Calculated properties

crystal, symmetry, system, theory, remark, result, observed
SrHgO2, R-3m, at 600 kelvin, r2SCAN, -, median free path (heat carriers) 36 nm; median speed (heat carriers) 2.2 km/s; median lifetime (heat carriers) 17 ps, -
Ga5AlP2As4, R3, +3.6% uniaxial strain along [1-100], SevenNet-0 (machine-learned potential), -, lowest optical phonon at the zone centre (negative if imaginary) 74.20 cm⁻¹, -
t-Se, -, +0.75% [0001]/[1-100] shear strain, HSE06+D3, -, calculated smallest direct gap 2.408 eV; energy relative to the unstrained cell 0.064 meV/atom; shear stress 0.116 GPa, unstrained Se (P3221): smallest direct gap = 1.95 eV (at an unstated temperature)
In2ScAlO6, C2/m, -, SevenNet-0+D3(BJ) (machine-learned potential), -, volume 11.2 Å³/atom, -
defect chalcopyrite CdGa2Te4, -, -, r²SCAN+rVV10, -, rms displacement along one axis at 298 K (Cd) 0.134 Å; rms displacement along one axis at 298 K (Ga) 0.119 Å; rms displacement along one axis at 298 K (Te) 0.117 Å, -
Ti2PdAg, P4/mmm, -, r²SCAN+SOC, -, mean Fermi velocity 3.180 10⁵ m/s, -
Ca4Mg2Ag5, Ibam, -, r2SCAN, -, states at the Fermi level per eV per atom of its element (Ca 3d) 0.57; states at the Fermi level per eV per atom of its element (Ag 4d) 0.028, -
α-GeTe, R3m, "Ge vacancy (V_{Ge}), at the allowed chemical potentials that minimize its formation energy", r²SCAN+rVV10 with HSE06 band edges, -, formation energy with Fermi level at valence band top (charge 0) 0.03 eV; formation energy with Fermi level at valence band top (charge -1) 0.03 eV; formation energy with Fermi level at valence band top (charge -2) 0.03 eV, -
C5H4, Pm, -, r²SCAN+rVV10, -, density 1.74 g/cm³; cohesive energy 5.39 eV/atom, -
KBeInCl4, P21/m, -, r²SCAN+rVV10, -, field gradient Vzz (K) -1.33 ×10²¹ V/m²; field gradient's asymmetry (K) 0.51; quadrupole coupling size (K) 1.95 MHz; highest NQR line (K) 1.01 MHz; field gradient Vzz (Be) -0.04 ×10²¹ V/m²; field gradient's asymmetry (Be) 0.11, -
RbVS2, C2/c, -, r²SCAN+rVV10, -, mean electron effective mass 6.70 m_e, -
Pb3TiO4, Pm, -, r²SCAN+U+rVV10, -, formation energy -1.87 eV/atom, -
chalcopyrite ZnGeAs2, -, "+3.6% equibiaxial strain in (001), other strain components zero", PBEsol, -, lowest optical phonon at the zone centre (negative if imaginary) 71.30 cm⁻¹, -
alpha-Na2PtO3, -, -, r²SCAN shifted to the HSE06 gap, -, refractive index at 589 nm (perpendicular to the ab plane) 2.11; refractive index at 589 nm (along a) 2.34; refractive index at 589 nm (along b) 2.35, -
ScAl7N8, Cm, Tm on Sc's site, HSE06, -, emission width at 300 K (electron capture at charge +1) 0.59 eV, -
Pd3Bi2S2, I213, -, r2SCAN, -, resistivity rise at 300 K 0.34 % per K; resistivity at 77 K 8.8 μΩ cm; resistivity of 8nm wire along best of three axes at 300 K 73 μΩ cm; current weighted mean free path at 300 K 8.2 nm; Drude lifetime at 300 K 11 fs; electronic thermal conductivity by Wiedemann Franz at 300 K 18 W/(m K), -
Mg8Ag2In, Imm2, -, r2SCAN, -, volume 21.1 Å³/atom, -
YCu, Cmcm, -, r2SCAN, -, wavelength (dip in reflectance) 390 nm; reflectance (dip in reflectance) 35 %, -
ScPdZnAl, F-43m, -, r2SCAN, -, states at the Fermi level 0.40 per eV per atom, -
SrCaGaGeN, P21/m, -, GW (G0W0 from HSE06), -, calculated band gap 0.83 eV, -
"CdS(110) (F-43m)/Sr2Ta2O7(010) (Cmcm) heterojunction, lattice match 2", -, -, r²SCAN+rVV10 with HSE06 band edges, -, valence offset (film less substrate) 1.40 eV; conduction offset (film less substrate) -0.850 eV, -
LuNiB4, Pbam, -, r2SCAN, -, unscreened plasma energy of free electrons 3.39 eV; least unscreened plasma energy over polarisations 2.35 eV; lowest plasmon 20.48 eV; sunlight absorbed by an opaque piece 51 %; daylight through a 10 nm film 38 %; width of hyperbolic range 0.00 eV, -
TaNbO3F3, R3m, -, PBEsol, -, bulk modulus 156 GPa, -
C4H4N6S2, C2/c, at p = 2 GPa, MACE-MPA-0+D3(BJ) (machine-learned potential), doubtful: it relaxed to a cell whose proportions differ from the given one's by over 8%; without LO-TO splitting, highest zone-center phonon frequency 3184 cm-1, -
Cs2UO2(NO3)4, P21/c, -, HSE06, -, calculated band gap 4.04 eV, -
Na3Ag3CdBr8, R-3m, -, r²SCAN+rVV10, -, electron density of states mass 0.31 m_e; effective density of conduction states at 300 K 4.3e+18 per cm³; distance to the next conduction band 0.77 eV; hole mass 3.2 m_e; hole density of states mass 8.7 m_e; effective density of valence states at 300 K 6.5e+20 per cm³, -
Sr3Ga2Ge4, C2/m, -, r2SCAN, -, mean Bader charge (Sr) 1.35 e; mean Bader charge (Ga) 0.02 e; mean Bader charge (Ge) -1.03 e, -
Rh2TaGe, Cmcm, -, r2SCAN, -, interband ε2 (3 eV) 23; interband ε2 (5 eV) 13, -
Au2GaSb, R3m, -, r2SCAN, -, colour CIELAB (L*) 90; colour CIELAB (a*) -1; colour CIELAB (b*) 2; colour CIELAB (C*) 2, -
ilmenite-type LiNbO3, -, +4.5% [1-100]/[11-20] shear strain, TASK, -, calculated band gap 4.87 eV, unstrained LiNbO3 (R3c): band gap = 4.0 eV (approximate)
CdMn2SnO6, R3, -, r²SCAN+U, -, Curie temperature 243 K; mean field temperature 348 K; Curie Weiss temperature 307 K; magnon bandwidth 96 meV; spin wave stiffness 105 meV Å²; exchange stiffness 2.9 pJ/m, -
Ag2HgSiTe4, I-42m, -, HSE06 + spin-orbit coupling, -, undoped Seebeck coefficient (300 K) -579 μV/K; undoped Seebeck coefficient (600 K) -303 μV/K; undoped Seebeck coefficient (900 K) -220 μV/K, -